formula  space group  case  method  result  experimental value
C7H19Cl2IrOP2  Pc, No. 7  -  r2SCAN+rVV10  calculated least direct gap 4.31 eV; calculated band gap with spin-orbit coupling 4.14 eV  -
phenacite-type Zn2GeO4  -  -  HSE06  calculated least direct gap 4.07 eV; calculated band gap with spin-orbit coupling 4.07 eV  band gap 4.68 eV, band gap 4.6 eV (willemite)
ZrCu2Cs2S4  C222, No. 21  -  HSE06  calculated least direct gap 3.26 eV; calculated band gap with spin-orbit coupling 3.00 eV  -
K3Cu3Th2S7  Cmcm  on the r2SCAN structure  CAM-B3LYP  calculated least direct gap 5.15 eV  optical gap 2.49 eV (at an unstated temperature, by optical spectroscopy)
Ba2GeO4  Pnma, No. 62  -  HSE06  calculated least direct gap 5.94 eV; calculated band gap with spin-orbit coupling 5.93 eV  -
BeSrF4  P21/c, No. 14  -  HSE06  calculated least direct gap 9.99 eV; calculated band gap with spin-orbit coupling 9.99 eV  -
C6H9N3O5S  Cc, No. 9  -  HSE06  calculated least direct gap 5.31 eV; calculated band gap with spin-orbit coupling 5.29 eV  -
PuMgF6  Fm-3m, No. 225  -  HSE06  calculated least direct gap 3.87 eV  -